Task: estimate the a hybrid's calculation of manganese's light (HSE06 ΔSCF on r²SCAN+U's structure, scaled to measurement) result for trigonal SrCa2O3 [P-3m1].
Answer: luminescence energy of divalent manganese 2.16 eV

Q: What does HSE06 hybrid DFT give for O on the As site neighboring Te on the As site in gallium monoarsenide (GaAs)?
A: The metastable double donor level (2+/+) above Ev is 0.82 eV and the metastable double donor level (2+/+) below Ec is 0.52 eV.

Task: estimate the r²SCAN+U result for BaMn2(PO4)2 [C2].
Answer: 5p orbital population per Ba atom (occupied states) 6.0, occupied Ba 5p band center relative to the valence band maximum -11.57 eV, 3d orbital population per Mn atom (occupied states) 5.2, occupied Mn 3d band center relative to the valence band maximum -2.28 eV, 3p orbital population per P atom (occupied states) 1.0 and occupied P 3p band center relative to the valence band maximum -6.18 eV

Task: estimate the r2SCAN meta-GGA result for monoclinic Sr3PdZn3 [C2/m].
Answer: ħω_p 3.01 eV, rms Fermi velocity ⟨v_F²⟩^(1/2) 3.93 ×10⁵ m/s, ρ0λ product 24.2 ×10⁻¹⁶ Ω m², lowest plasma frequency ωp 2.18 eV, maximum Drude plasma frequency 3.65 eV and ρ0λ along the best axis 17.6 ×10⁻¹⁶ Ω m²

Task: estimate the GGA-PBEsol result for tetragonal Ni5PbAs [P4/mmm].
Answer: E_form -0.06 eV per atom

Task: estimate the r²SCAN+D4 result for rock-salt MgS [Fm-3m].
Answer: calculated direct band gap 4.737 eV

Q: What does HSE06 hybrid DFT give for monoclinic Ti3Se4 [C2/m]?
A: The largest absolute integrated magnetization in any Ti atomic sphere is 1.23 μ_B.

Q: What does HSE06 hybrid DFT give for PdSe2 [C2/c]?
A: The magnetization M is 0.00 Bohr magnetons per atom.

Task: estimate the r2SCAN meta-GGA result for orthorhombic BaNi2P2 [Fddd].
Answer: average Bader charge of Ba 1.29 e, average Bader charge of Ni 0.05 e and average Bader charge of P -0.69 e

Task: estimate the r2SCAN meta-GGA result for tetragonal Cd4BeO5 [I41/amd].
Answer: calculated density 7.30 g/cm³, energy above the lowest-energy combination of other phases 209 meV atom⁻¹ and atomisation energy per atom 3.62 eV per atom

Task: estimate the r2SCAN meta-GGA result for tetragonal Ta4Nb3Fe [P4/mmm].
Answer: density of electronic states at εF 1.05 per eV per atom

Task: estimate the r²SCAN+rVV10 result for triclinic C10H10O4Se2 [P-1] (constrained to the C10H10O4S2 lattice).
Answer: harmonic average of the effective mass of holes over crystal directions 1.273 m_e

Task: estimate the r2SCAN meta-GGA result for the Mössbauer signal from 121Sb nuclei in defect pyrochlore sodium metaantimonate.
Answer: Sb isomer shift δ (vs. InSb) 8.64 mm/s, Mössbauer quadrupole coupling of antimony -0.36 mm/s, Vzz(Sb) 0.83 ×10²¹ V/m² and asymmetry parameter of the electric field gradient at Sb 0.00

Task: estimate the HSE06 hybrid DFT result for monoclinic K2LaCeTe4 [P2/m].
Answer: calculated VBM–CBM gap 2.21 eV

Task: estimate the r²SCAN+rVV10 with HSE06 band edges result for W(110) on Nb2O5(100).
Answer: Schottky barrier height for electrons 0.910 eV

Task: estimate the r2SCAN meta-GGA result for tetragonal W5Si2 [P4/mmm].
Answer: calculated density 15.59 g/cm³, energy above the lowest-energy combination of other phases 13 meV atom⁻¹, atomisation energy per atom 7.15 eV per atom and DOS at the Fermi level 0.32 per eV per atom

Q: What does r²SCAN, against HSE06's band edges give for Pd on the Ag site in orthorhombic Ag3SbS4 [Pmn21]?
A: The donor ionization energy ΔED from the conduction band edge is 0.77 eV, the deepest defect level measured from the nearest band edge is 0.42 eV, the acceptor transition level relative to the valence band maximum is 0.96 eV, the classical carrier capture barrier ΔEb is 0.94 eV and the acceptor PL peak energy is 0.66 eV.

Q: What does r2SCAN meta-GGA give for orthorhombic TiPd6In5 [Cmmm]?
A: The minimum Ti–Pd interatomic distance is 2.73 angstrom and the minimum Pd–In interatomic distance is 2.76 angstrom.

Task: estimate the r2SCAN meta-GGA result for tetragonal ordered Hf0.5Ti1.5Cu [P4mm].
Answer: ε2 at 0.5 eV excluding the intraband (Drude) term 60, ε2 at 0.75 eV excluding the intraband (Drude) term 51, ε2 at 1 eV excluding the intraband (Drude) term 40, ε2 at 1.25 eV excluding the intraband (Drude) term 34, ε2 at 1.5 eV excluding the intraband (Drude) term 29 and ε2 at 2 eV excluding the intraband (Drude) term 28

Task: estimate the r²SCAN+rVV10 result for orthorhombic Tl2Pd3Se4 [Fmmm].
Answer: E_form -0.42 eV per atom

Q: What does r²SCAN with HSE06 band edges give for an YSe/BeTe(110) stack (remark: this method failed its lab check)?
A: The Schottky barrier height for electrons is 1.80 eV and the Schottky barrier height for holes is 0.61 eV.

Q: What does r2SCAN meta-GGA give for tetragonal Ti2Zn3 [P4/m]?
A: The average volume per atom is 15.1 Å³/atom.

Q: What does r²SCAN+rVV10 give for monoclinic La6IrPt2Br3 [C2/m]?
A: The perceptual lightness L* is 58, the colour parameter a* is 8, the b* is 1 and the CIELAB chroma C* is 8.

Task: estimate the r²SCAN+rVV10 with HSE06 band edges result for Pmc21 InGaN2(010) [wurtzite (10-10)] on R-3m NaLuS2(10-14).
Answer: valence band lineup (InGaN2 measured from NaLuS2) 0.425 eV and conduction band lineup (InGaN2 measured from NaLuS2) -1.23 eV